## bunsenite (NiO)
r2SCAN results
maximum local moment m_max: 1.57 μB
magnetization: 0.00 T
FM stabilisation energy against the most favourable competing order: -168 meV per magnetic atom
observed: ordered moment = 1.81 μB (for Ni, neutron diffraction)

## TcTe2O6 (P4bm, #100)
r2SCAN results
maximum local moment m_max: 1.40 μB
magnetization: 0.00 T
FM stabilisation energy against the most favourable competing order: -353 meV per magnetic atom

## VSCl (Pmmn, #59)
r2SCAN results
remark: the magnetic order is undecided
maximum local moment m_max: 1.77 μB
magnetization: 0.36 T

## La8Sc7MoO24 (P-1, #2)
HSE06 results
maximum local moment m_max: 1.63 μB
magnetization: 0.00 T

## melilite-type Ba2CoGe2O7
HSE06 results
maximum local moment m_max: 2.53 μB
magnetization: 0.00 T
FM stabilisation energy against the most favourable competing order: -3 meV per magnetic atom
observed: ordered moment = 2.7 μB (melilite type, orthorhombic Cmm2 description, single crystal, for Co, 4 K, spherical neutron polarimetry), saturation moment per atom = 0.2583 μB (in a saturating field, along c, 0.5 K, pulsed-field magnetization)

## CaMn4O5 (I-4, #82)
r2SCAN+U results
maximum local moment m_max: 3.98 μB
magnetization: 0.00 T
FM stabilisation energy against the most favourable competing order: -139 meV per magnetic atom

## ordered Sc3Ru4In0.8Ga0.2 (P1, #1)
r2SCAN results
maximum local moment m_max: 0.95 μB
magnetization: 0.00 T
unsigned degree of spin polarisation at E_F: 0.00 %
FM stabilisation energy against the most favourable competing order: -10 meV per magnetic atom

## Cu4Fe2O5 (Pc, #7)
r2SCAN+U results
maximum local moment m_max: 3.67 μB
magnetization: 0.00 T
FM stabilisation energy against the most favourable competing order: -164 meV per magnetic atom

## MnCu4C2S2 (P1)
r2SCAN+rVV10 results
maximum local moment m_max: 4.11 μB
magnetization: 0.00 T
unsigned degree of spin polarisation at E_F: 3 %
FM stabilisation energy against the most favourable competing order: -192 meV per magnetic atom

## NiFe2Cl6 (C2/m, #12)
r2SCAN+U+rVV10 results
maximum local moment m_max: 3.61 μB
magnetization: 0.00 T
FM stabilisation energy against the most favourable competing order: -1 meV per magnetic atom

## MnIrSi (P-62m, #189)
r2SCAN results
maximum local moment m_max: 3.78 μB
magnetization: 1.09 T
unsigned degree of spin polarisation at E_F: 38 %
FM stabilisation energy against the most favourable competing order: 14 meV per magnetic atom
observed: MnIrSi (Pnma): ordered moment = 3.8 μB (for Mn, non-collinear cycloidal magnetic structure, neutron scattering)

## CrRu4Ga2Al (I4/mmm, #139)
r2SCAN results
maximum local moment m_max: 2.23 μB
magnetization: 0.13 T
unsigned degree of spin polarisation at E_F: 56 %
FM stabilisation energy against the most favourable competing order: 10 meV per magnetic atom

## Nb13O33 (C2, #5)
r2SCAN results
maximum local moment m_max: 0.11 μB
magnetization: 0.02 T
unsigned degree of spin polarisation at E_F: 61 %
FM stabilisation energy against the most favourable competing order: 4 meV per magnetic atom

## Co3(C2O4)(SeO3)2 (C2/m, #12)
r2SCAN+U results
maximum local moment m_max: 2.62 μB
magnetization: 0.00 T
FM stabilisation energy against the most favourable competing order: -11 meV per magnetic atom

## Fe5RhGa6 (Cmmm, #65)
r2SCAN results
maximum local moment m_max: 2.77 μB
magnetization: 0.12 T
unsigned degree of spin polarisation at E_F: 6 %
FM stabilisation energy against the most favourable competing order: -120 meV per magnetic atom

## NiCoScF7 (P21/c)
r2SCAN+U results
maximum local moment m_max: 2.65 μB
magnetization: 0.00 T
FM stabilisation energy against the most favourable competing order: -15 meV per magnetic atom

## CrCl2 (P21/c)
r2SCAN+rVV10 results
maximum local moment m_max: 3.47 μB
magnetization: 0.73 T
FM stabilisation energy against the most favourable competing order: 18 meV per magnetic atom
observed: CrCl2 (distorted rutile, Pnnm): ordered moment = 3.86 μB (for Cr)

## NiMnTe (F-43m, #216)
r2SCAN results
remark: the magnetic order is undecided
maximum local moment m_max: 4.12 μB
magnetization: 1.08 T
unsigned degree of spin polarisation at E_F: 63 %
FM stabilisation energy against the most favourable competing order: 1.6 meV per magnetic atom

## Fe2Al2As2O9 (Pbam, #55)
r2SCAN+U results
maximum local moment m_max: 3.71 μB
magnetization: 0.00 T
FM stabilisation energy against the most favourable competing order: -152 meV per magnetic atom

## Cu7O8 (C2/m)
r2SCAN+U+rVV10 results
maximum local moment m_max: 0.62 μB
magnetization: 0.00 T
unsigned degree of spin polarisation at E_F: 0.00 %
FM stabilisation energy against the most favourable competing order: -28 meV per magnetic atom

## CaCeMnFeO6 (P2_1, #4)
r2SCAN results
remark: the magnetic order is undecided
maximum local moment m_max: 3.77 μB
magnetization: 0.00 T
unsigned degree of spin polarisation at E_F: 0.00 %
FM stabilisation energy against the most favourable competing order: -92.9 meV per magnetic atom

## LaY (P63/mmc)
r2SCAN results
maximum local moment m_max: 0.35 μB
magnetization: 0.00 T
unsigned degree of spin polarisation at E_F: 0.00 %
FM stabilisation energy against the most favourable competing order: -9 meV per magnetic atom

## Cu3NiO4 (P-1, #2)
r2SCAN+U results
maximum local moment m_max: 1.64 μB
magnetization: 0.00 T
FM stabilisation energy against the most favourable competing order: -41 meV per magnetic atom

## BaCuFeO3 (Ima2, #46)
r2SCAN+U results
maximum local moment m_max: 3.66 μB
magnetization: 0.00 T
FM stabilisation energy against the most favourable competing order: -199 meV per magnetic atom